Simulation summary

## Ba2F5 [Ibam], (110) surface plane, F termination above Ba
r²SCAN results
outer atoms move out from slab middle (F): 0.05 Å

## MoTe2O7 [P21/c]
Boltzmann equation in the hybrid HSE06 results
share of the lattice thermal conductivity that is tunnelling between modes at 300 K by the Boltzmann equation in HSE06: 26.73 %
ratio of the best direction's lattice thermal conductivity to the worst's at 300 K by the Boltzmann equation in HSE06: 1.35
lattice thermal conductivity in HSE06 at 300 K in the worst direction: 1.19 W/(m K)
mean width of the phonons, as a share of their frequency, at 300 K by the Boltzmann equation in HSE06: 3.58 %
mean lattice thermal conductivity at 300 K by the Boltzmann equation in HSE06: 1.34 W/(m K)

## thallium(I) orthosilicate (Tl4SiO4) [P42/n]
HSE06 results
calculated least direct gap: 2.66 eV
calculated band gap with spin-orbit coupling: 2.35 eV

## Mn2RhI6 [C2/m]
r2SCAN+U+rVV10 shifted to the HSE06 gap results
refractive index at 589 nm (at 7° from c): 2.58
refractive index at 589 nm (along b): 2.71
refractive index at 589 nm (nearly perpendicular to the bc plane): 2.81

## Na2CuVF7 [Pnma]
r2SCAN+U results
volume: 12.5 Å³/atom

## UCa2Rb3Te6 [C2/m]
r2SCAN+rVV10 shifted to the HSE06 gap results
calculated onset above band gap: 0.05 eV
onset of direct absorption at 10 per μm: 1.76 eV
direct absorption at 589 nm: 8.7 per μm
efficiency of an ideal solar cell 0.5 μm thick by direct absorption: 28.7 %

## Zr3Hf2Sc2 [C2/m]
r²SCAN results
plasma frequency: 3.08 eV
rms Fermi velocity: 3.12 ×10⁵ m/s
resistivity times mean free path: 16.9 ×10⁻¹⁶ Ω m²
lowest plasma frequency: 2.43 eV
highest plasma frequency: 3.64 eV
resistivity times mean free path along best axis: 12.2 ×10⁻¹⁶ Ω m²

## monazite-type bismuth orthophosphate [P21/c], vacancy on the O sublattice, 4e site (0.41, 0.2, 0.12)
DD-RSH-CAM results
remark: further charges may be stable
transition level above valence band (+2/0): 4.32 eV
transition level below conduction band (+2/0): 2.16 eV

## calcium magnesium nitride (CaMg2N2) [P-3m1], Ca on the Mg site
DD-RSH-CAM results
transition level above valence band (+1/0): 0.42 eV
transition level below conduction band (+1/0): 3.25 eV

## Al2Fe4MoTa [P4/mmm], double counting: fixed, bands: pbesol, kelvin: 600
PBEsol+DMFT at 600 K with a fixed double counting results
magnetic ions' share of the states at the poorer edge of the gap by DMFT, taken as 0 if there is no gap or a wide band sets it: 0.00 %

## Cs2ThPu3O12 [R-3]
r2SCAN+U results
magnetisation: 0.20 T

## CrLiK2Cl6 [P-3m1]
r2SCAN+U+rVV10 results
electron density of states mass: 7.0 m_e
effective density of conduction states at 300 K: 4.7e+20 per cm³
distance to the next conduction band of its spin: 0.09 eV
hole mass: 4.5 m_e
hole density of states mass: 4.1 m_e
effective density of valence states at 300 K: 2.1e+20 per cm³

## La3P2S [P-3m1]
MACE-MPA-0 (machine-learned potential) results
lowest optical phonon at the zone centre (negative if imaginary): 75.04 cm⁻¹

## AgPd4La2Sb3 [P-4m2]
r²SCAN results
permittivity at 633 nm (ε1): 4.2
permittivity at 633 nm (ε2): 12

## CaAg2Zn3 [P6/mmm]
r²SCAN results
interband ε2 (3 eV): 7.0
interband ε2 (5 eV): 5.7

## copper indium ditelluride (CuInTe2) [I-42d]
optB88-vdW results
bulk modulus: 44 GPa
lab value: bulk modulus 45.4 GPa